Task: estimate the PBEsol+DMFT result for Co₂Pt₃Ni₂ (R3m).
Answer: highest long-lived on-site d-electron moment in the paramagnetic (PM) phase 1.409 Bohr magnetons, highest instantaneous on-site magnetic moment of the d electrons 1.828 Bohr magnetons and quasiparticle mass renormalisation 2.954

Q: What does DFT (r2SCAN) give for CaZn₂(O₂)(PO₄)₂ (C2/c)?
A: The elastic tensor component C44 is 26.8 GPa, the elastic tensor component C55 is 20.5 GPa, the elastic tensor component C66 is 9.5 GPa, the elastic tensor component C15 is 5.7 GPa, the elastic tensor component C25 is 0.0 GPa and the elastic tensor component C35 is 11.3 GPa.

Task: estimate the DFT (r2SCAN) result for BiMg₂O₄ (Fd3̄m).
Answer: formation energy from the elements -2.11 eV atom⁻¹

As measured, Sr2VO4 (I4/mmm) has an electronic permittivity of 5.83 (polycrystal, 280 K, Lorentz fit to infrared reflectivity).
Task: estimate the PBEsol+U result for alpha-Sr₂VO₄ (I4/mmm).
Answer: high-frequency dielectric constant ε_∞ 5.26, ionic dielectric constant 37.9, index of refraction 2.29, birefringence 0.060, sub-bandgap reflectance 0.154 and electronic polarizability 12.9 Å³ per formula unit

Task: estimate the DFT (r2SCAN) result for the filled skutterudite LaRu₄As₁₂ (110) surface (terminated by a half-occupied layer of As over Ru₂As₂ and, on the other side, terminated by a half-occupied layer of As over As).
Answer: average surface energy 1.32 J/m^2 and isotropic part of the mean tensile surface stress 0.1 N/m

Q: What does DFT (r2SCAN) give for the LuBiO₃ (001) surface (Pnma) (terminated by 2 O over O)?
A: The E_surf is 0.95 J/m^2.

Q: What does DFT (r2SCAN) give for CsB₂NbO₆ (R3̄m)?
A: The lowest optical phonon frequency at Γ (imaginary shown as negative) is 67.90 cm-1, the average high-frequency dielectric constant is 3.409, the direction-averaged n(0) is 1.846 and the Δn (n_e − n_o) is -0.279.

Q: What does DFT (r2SCAN) give for BaCaMg (P4/nmm)?
A: The number of electrons in occupied 5p states per Ba atom is 6.0 and the normalized first moment of the occupied Ba 5p projected density of states about E_F is -14.64 eV.

Task: estimate the r2SCAN+rVV10 result for La₄O (Pm3̄m).
Answer: spin polarization P at the Fermi energy 7 %

Q: What does r2SCAN+rVV10 give for the Er₂TeS₂ (011) surface (Immm) (remark: 4f levels left out)?
A: The surface IP is 5.89 eV.

Task: estimate the r2SCAN+rVV10 with HSE06 band edges result for Ga₂GeTe (I4̄2d).
Answer: p-type Fermi-level pinning energy relative to the valence band maximum -0.16 eV and n-type doping limit below the CBM 0.40 eV

Task: estimate the MS0 result for the NbAuAl (110) surface (I4mm) (d_slab = 8.4 Å) (remark: doubtful: it includes the strain energy of another functional's geometry).
Answer: E_surf 1.65 J/m^2